Calculated properties

GFN1-xTB (tight binding) run on SiGe (space group Imm2, #44), under uniaxial strain of -0.8% in the [100] direction finished: calculated min. direct gap = 0.269 eV
rev-vdW-DF2 run on BeICl (space group Cmmm, #65) finished: calculated density = 3.45 g cm⁻³
PBE run on RbCu2VSe4 (space group Ama2, #40) finished: V/N = 26.7 Å³ per atom
PBEsol run on wurtzite GaN, under 6 GPa finished: bulk modulus B0 = 216 GPa [measured: GaN (P63mc) at ambient pressure: bulk modulus = 210 GPa (isotropic average of measured elastic constants)]
r2SCAN run on InBP2 (space group R3m, #160) finished: cell parameter a = 3.670 angstrom, c lattice constant = 18.79 angstrom, calculated density = 4.264 g cm⁻³, average nearest-neighbor distance ⟨dNN⟩ = 2.127 angstrom
r2SCAN run on PON (space group Cc) finished: E_form = -1.28 eV/atom [measured: PON (alloy, I-42d): formation enthalpy = -371.7 kJ/mol (298 K, high-temperature solution calorimetry in sodium molybdate melt)]
HSE06 run on NaLaSnSe4 (space group P2_1, #4) finished: calculated minimum direct band gap = 2.53 eV
PET-OMAD-S (machine-learned potential) run on 4H-ZnS, initialized in the P63mc phase finished: V/N = 19.2 Å³ per atom [measured: volume = 19.81 Å³/atom (4-layer polytype, diffraction)]
r2SCAN run on CaZnPH (space group P3m1, #156) finished: V/N = 15.8 Å³ per atom
r2SCAN run on KWSbO6 (space group Ima2, #46) finished: net spin moment = 0.00 μ_B/atom
r2SCAN run on K2NaAlF6 (space group Fm-3m, #225) finished: calculated density = 3.04 g cm⁻³, formation energy with respect to competing phases = -47 meV/atom, E_coh = 4.64 eV/atom [measured: density = 3.002 g/cm³ (elpasolite, calculated from X-ray cell)]
r2SCAN run on Cd2ZnO3 (space group Cmc2_1, #36) finished: E_form = -1.33 eV/atom